Simulation summary

r2SCAN run on YNi6Sn6 intermetallic in P6/mmm finished: volume = 16.6 Å³/atom
r2SCAN+U run on RbFe(SeO4)2 in P321 finished: volume = 16.2 Å³/atom
r2SCAN run on rubidium lead bromide in Pnma finished: volume = 36.1 Å³/atom
PET-OMAD-S (machine-learned potential) run on zirconium nickel tin half-Heusler finished: volume = 18.6 Å³/atom; vs experimental value: volume 18.91 Å³/atom (diffraction)